{"formula": "SnCo3C (Pm-3m, 5 atoms per cell, 298 K, powder X-ray diffraction)", "source": "experimental", "unit cell volume [Å³]": 55.38}